Computed values

When a (2 0 -1)-oriented surface of PbAuF5 (C2/c) is calculated with r2SCAN+rVV10, the surface energy is 0.36 J/m².
We ran r2SCAN+rVV10 on Sn2SbO6 (P2_1/c) and found that its density is 6.85 g/cm³, its energy above competing phases is 14 meV/atom and its cohesive energy is 4.79 eV/atom.
When LaAg2AlIn (P4/mmm) (m/n superlattice, m = 2, n = 2) is calculated with r²SCAN, the formation energy is -0.38 eV per atom.
We ran r²SCAN on ordered Ge0.4375Si0.5625 (P1) and found that its shear modulus is 63.8 GPa, its Young's modulus is 153 GPa, its Poisson ratio is 0.20, its density is 3.73 g/cm³, its hydrostatic bulk modulus is 86.0 GPa and its universal anisotropy index is 0.26.
We ran r2SCAN+rVV10 on La4Bi2N2S (C2/m) and found that its resistivity times mean free path along worst axis is 513 ×10⁻¹⁶ Ω m².
When FeCo2Ni2Pt (Cm) (2 + 2 superlattice) is calculated with GGA-PBEsol, the mean distance from Co to its 12 nearest neighbours is 2.518 Å and the mean distance from Ni to its 12 nearest neighbours is 2.526 Å.
We ran r²SCAN on DyMn2 (Fd-3m) and found that its volume is 19.9 Å³ per atom.
We ran r2SCAN+rVV10 on Cs2RbAlAs2 (Ibam) and found that its bulk over shear modulus is 1.76, its longitudinal sound speed is 2.75 km/s, its transverse sound speed is 1.56 km/s, its mean sound speed is 1.74 km/s, its Debye temperature is 158 K and its minimum lattice thermal conductivity is 0.30 W/(m K).
We ran r²SCAN on Li4TiSnO6 (C2) and found that its volume is 9.4 Å³ per atom.
When H4BN (Amm2) is calculated with HSE06, the calculated least direct gap is 6.39 eV.
When diantimony pentoxide (Sb2O5) (Fdd2) (under biaxial strain of -1% in the (001) plane) is calculated with GGA-PBEsol, the lowest optical phonon at the zone centre (negative if imaginary) is 85.82 cm⁻¹, the mean electronic relative permittivity is 4.496 and the long-wavelength refractive index (mean over directions) is 2.120. Experimentally, unstrained Sb2O5 (phase not stated) has a refractive index of 2 (mean index).
When PbSi4GeC4 (Cm) is calculated with r²SCAN, the density is 5.433 g/cm³, the mean distance to the nearest neighbour is 1.966 Å, the lattice constant a is 17.54 Å, the lattice constant b is 3.281 Å, the lattice constant c is 4.847 Å and the β of the conventional cell is 105.2 °.
We ran HSE06 on LuWO4 (Cmmm) and found that its density of states within about 0.2 eV of the Fermi level is 0.364 states/eV per atom.
When CaY2Au4In (R-3m) is calculated with r²SCAN, the plasma frequency is 3.86 eV, the rms Fermi velocity is 5.26 ×10⁵ m/s, the resistivity times mean free path is 19.0 ×10⁻¹⁶ Ω m², the lowest plasma frequency is 3.79 eV, the highest plasma frequency is 4.00 eV and the resistivity times mean free path along best axis is 17.7 ×10⁻¹⁶ Ω m².
When a film of Re(0001) (P6_3/mmc) on CdS(111)A (F-43m) is calculated with r2SCAN+rVV10 (remark: this method failed a lab check: work of separation), the work of separation is 2.06 J/m².
We ran r2SCAN+rVV10 on Rb2Pa2UTe6 (C2/m) and found that its volume is 40.2 Å³ per atom.
When Sr3In4Pb (Cmcm) is calculated with r²SCAN, the mean Bader basin volume (Sr) is 22.5 Å³, the mean Bader basin volume (In) is 33.8 Å³ and the mean Bader basin volume (Pb) is 50.2 Å³.
When Cs2NaWCl6 (Fm-3m) is calculated with r2SCAN+U+rVV10, the distance to the next valence band of its spin is 0.13 eV.
We ran r2SCAN+rVV10 on As2O3 (C2) and found that its formation energy is -1.28 eV per atom. When As2O3 (phase not stated) is measured, the formation enthalpy is -155 kcal/mol (298 K).
When BiGa2RuO8 (Cmmm) is calculated with r²SCAN, the gap slope with pressure is 0.5 meV/GPa, the calculated gap slope with log volume is -0.10 eV, the calculated least direct gap slope with log volume is -0.56 eV, the log moment slope with log volume is 1.14 and the hydrostatic bulk modulus is 200 GPa.
We ran r2SCANh on strontium yttrium tantalate (Sr2YTaO6) (P2_1/c) and found that its volume is 14.0 Å³ per atom. As measured, it has a volume of 14.04 Å³/atom (293 K, diffraction).
We ran PET-OMAD-S (machine-learned potential) on orthorhombic BeSiN2 (Pna21) and found that its volume is 8.3 Å³ per atom. Experiment gives BeSiN2 (Pna21) a volume of 8.36 Å³/atom (diffraction).
When La4N2Te2S (C2/m) is calculated with r2SCAN+rVV10 and r2SCAN, the electron Frohlich coupling is 1.57, the electron polaron binding is 57 meV, the electron polaron mass is 1.0 m_e, the hole Frohlich coupling is 1.48, the hole polaron binding is 52 meV and the hole polaron mass is 0.86 m_e.
We ran r2SCAN+rVV10 on C8H18Cu2I2N2 (P2_1/c) and found that its elastic constant (C46) is 1.4 GPa.